Calculated properties

Within r2SCAN meta-GGA, YNi2C2 in No. 8 is found to have a volume of 12 Å3/atom.
Within r2SCAN meta-GGA, LiAt in No. 225 is found to have a volume of 30 Å3/atom.
Zr10AuBi6 in No. 162 was studied in r2SCAN meta-GGA, where its volume equals 23 Å3/atom.
Within SevenNet-0 (machine-learned potential), CdSnSe in No. 160 (remark: doubtful: it relaxed to a cell whose proportions differ from the given one's by over 8%) is found to have a volume of 31 Å3/atom.
Within r2SCAN meta-GGA, HfTiNb4 in No. 2 is found to have a volume of 19 Å3/atom.
ZrSbSe in No. 71 was studied in r2SCAN meta-GGA, where its volume equals 24 Å3/atom.
Experiment gives GaNb4S8 (F-43m) a volume of 19.15 Å³/atom (50 K, diffraction). lacunar spinel GaNb4S8 was studied in r2SCAN meta-GGA, where its volume equals 19 Å3/atom.
Pt2Al in P63/mmc was studied in r2SCAN+SOC, where its volume equals 15 Å3/atom.
When LaPt2 (Fd-3m) is measured, the volume is 19.63 Å³/atom (diffraction). Within r2SCAN meta-GGA, LaPt2 in No. 191 is found to have a volume of 23 Å3/atom.
In experiments on C4H6N6O3 (C2/c) at ambient pressure, the volume is 9.76 Å³/atom (100 K, diffraction). C4H6N6O3 in No. 15 (pressurized to 3 GPa) was studied in r2SCAN+D3(BJ), where its volume equals 8 Å3/atom.
Within r2SCAN meta-GGA, Nb3Mo2C in P4/nmm is found to have a volume of 15 Å3/atom.
TaPt2Pd in Pmmn (-0.8% biaxial strain in the (001) plane) was studied in r2SCAN meta-GGA, where its volume equals 15 Å3/atom.